{"compound": "CdGeN2", "space_group": "R-3m, #166", "method": "DFT-PBEsol", "theoretical lowest direct bandgap [eV]": 0.967}
{"compound": "sinoite (Si2N2O)", "method": "PBE0", "theoretical lowest direct bandgap [eV]": 7.280}
{"compound": "c-BP", "system": "at 10 GPa", "method": "DFT-PBE", "theoretical lowest direct bandgap [eV]": 3.490, "experiment": "BP (F-43m): smallest direct gap = 4.25 eV (film, photo- and electroreflectance)"}
{"compound": "CdSSe4", "space_group": "Pmn21, #31", "system": "-0.8% uniaxial strain along [100]", "method": "HSE06@PBE", "theoretical lowest direct bandgap [eV]": 1.313}
{"compound": "As2Se3", "space_group": "P21/c, #14", "system": "nanosheet, 1 layer", "method": "HSE06@PBE", "theoretical lowest direct bandgap [eV]": 2.437, "experiment": "bulk As2Se3 (phase not stated): smallest direct gap = 2.2 eV (single crystal, optical absorption and photoconduction)"}
{"compound": "hexagonal La2O2S", "method": "HSE06@PBE", "theoretical lowest direct bandgap [eV]": 4.844}
{"compound": "GaSr3N3", "space_group": "P63/m, #176", "method": "DFT-PBEsol", "theoretical lowest direct bandgap [eV]": 0.672}
{"compound": "rock-salt SrS", "space_group": "Fm-3m, #225", "system": "+1% uniaxial strain along [001], other dimensions held", "method": "HSE06@PBE", "theoretical lowest direct bandgap [eV]": 3.997, "experiment": "unstrained SrS (NaCl type, Fm-3m): smallest direct gap = 4.83 eV (single crystal, 2 K, direct gap at X point)"}
{"compound": "AlB2N2P", "space_group": "P3m1", "method": "r2SCAN+SOC", "theoretical lowest direct bandgap [eV]": 1.695}
{"compound": "Au3CsTe2", "space_group": "P-3m1, #164", "method": "DFT-r2SCAN", "theoretical lowest direct bandgap [eV]": 2.607}
{"compound": "antifluorite Rb2Se", "space_group": "Fm-3m, #225", "system": "at 1 GPa", "method": "PBE+D3", "theoretical lowest direct bandgap [eV]": 2.423}
{"compound": "RbF", "space_group": "Fm-3m", "system": "on the lattice of CsF", "method": "HSE06@PBE", "theoretical lowest direct bandgap [eV]": 7.137, "experiment": "unstrained RbF (rock salt, Fm-3m): band gap = 10.3 eV (mostly low-temperature values)"}
{"compound": "alpha-GeTe", "space_group": "R3m, #160", "system": "+1.5% biaxial strain in the (0001) plane, other dimensions held", "method": "DFT-r2SCAN", "theoretical lowest direct bandgap [eV]": 0.883}
{"compound": "LuNbO4", "space_group": "I41/amd", "method": "PBE0", "theoretical lowest direct bandgap [eV]": 6.362}
{"compound": "ZnMgTe2", "space_group": "P-4m2, #115", "system": "-0.5% biaxial strain in the (001) plane", "method": "DFT-HSE06", "theoretical lowest direct bandgap [eV]": 2.501}
{"compound": "zinc-blende InP", "space_group": "F-43m", "system": "(110) surface, 8.4 Å film", "method": "HSE06@PBE", "theoretical lowest direct bandgap [eV]": 1.839, "experiment": "bulk InP (F-43m): band gap = 1.29 eV (298 K)"}